Laboratory data

[experimental] SmCrS3 (Pnma, Z = 4): cell volume V = 370.6 Å³
[experimental] GaPd (P213, 8 atoms per cell, 295 K, diffraction): cell volume V = 117.4 Å³
[experimental] MnH8C6N8O4 (Pnnm, 54 atoms per cell, 293 K, diffraction): cell volume V = 589.7 Å³
[experimental] MnP2H6C2O6 (P-1, 34 atoms per cell, 298 K, diffraction): cell volume V = 326.8 Å³
[experimental] KC6O3N3H4S (P212121, 72 atoms per cell, 193 K, diffraction): cell volume V = 835.1 Å³
[experimental] EuMnBi2 (tetragonal SrMnBi2-type, I4/mmm, Z = 4, single crystal, 300 K, single-crystal neutron diffraction): cell volume V = 465 Å³
[experimental] CuC4N12H10 (P21/c, Z = 2, 90 K, diffraction): cell volume V = 473.7 Å³
[experimental] EuCu2Si2 (ThCr2Si2 type, I4/mmm, Z = 2, powder, 300 K, X-ray diffraction): cell volume V = 163.1 Å³
[experimental] KBr (rock salt, Fm-3m, 8 atoms per cell, single crystal, X-ray diffraction): cell volume V = 286.2 Å³
[experimental] ZnH10C4O6 (C2/c, Z = 4, 292 K, diffraction): cell volume V = 828.5 Å³
[experimental] Er4Mo4O11 (Pbam, 76 atoms per cell, 293 K, diffraction): cell volume V = 944.7 Å³
[experimental] HgI (I4/mmm, 8 atoms per cell): cell volume V = 283.8 Å³
[experimental] Yb2Fe3Si5 (Sc2Fe3Si5 type, P4/mnc, 40 atoms per cell): cell volume V = 578 Å³
[experimental] Li3PO4 (Pmn21, 16 atoms per cell): cell volume V = 155.1 Å³
[experimental] RuB1.5 (alloy, W2B5 type, P63/mmc, Z = 4, approximate composition, X-ray diffraction): cell volume V = 92.66 Å³
[experimental] AcH2 (CaF2 type, Fm-3m, 12 atoms per cell, composition AcH2+x, x not established, X-ray diffraction): cell volume V = 182.3 Å³
[experimental] Cs4Mn(BiCl6)2 (R-3m, hexagonal axes, Z = 3, 298 K, powder XRD): cell volume V = 1842 Å³
[experimental] PH3O4 (P212121, 64 atoms per cell, 295 K, diffraction): cell volume V = 524.6 Å³
[experimental] Ca5VN5 (Pbcm, 44 atoms per cell, 295 K, diffraction): cell volume V = 680.2 Å³
[experimental] HC5NF4 (Pnma, 44 atoms per cell, 100 K, diffraction): cell volume V = 521.8 Å³
[experimental] CuH5C6N2O4 (P21/c, Z = 4, 293 K, diffraction): cell volume V = 748.4 Å³
[experimental] C4H2CrO4P (Cmce, 96 atoms per cell, 123 K, diffraction): cell volume V = 1381 Å³
[experimental] C11H7ClO3 (P-1, 44 atoms per cell, 100 K, diffraction): cell volume V = 461.1 Å³
[experimental] Zn3P2 (tetragonal, P42/nmc, Z = 8): cell volume V = 751.2 Å³
[experimental] Gd3Sc2Al3O12 (garnet, Ia-3d, Z = 8, single crystal, Czochralski crystal from stoichiometric melt, crystal itself somewhat off-stoichiometric): cell volume V = 1904 Å³
[experimental] PbS (Fm-3m, 8 atoms per cell, diffraction): cell volume V = 208.5 Å³
[experimental] TmPO4 (xenotime, I41/amd, Z = 4): cell volume V = 278.9 Å³
[experimental] LiCoPO4 (Pnma, 28 atoms per cell): cell volume V = 283.8 Å³
[experimental] KBiS2 (R-3m, hexagonal axes, 12 atoms per cell, 293 K, diffraction): cell volume V = 326.1 Å³
[experimental] NdRhZn (Pnma, 24 atoms per cell, single crystal, single-crystal X-ray diffraction): cell volume V = 474.4 Å³
[experimental] CaUO4 (R-3m, hexagonal axes, Z = 3): cell volume V = 228.2 Å³
[experimental] Ni2Ga3 (D5_13, P-3m1, Z = 1): cell volume V = 69.46 Å³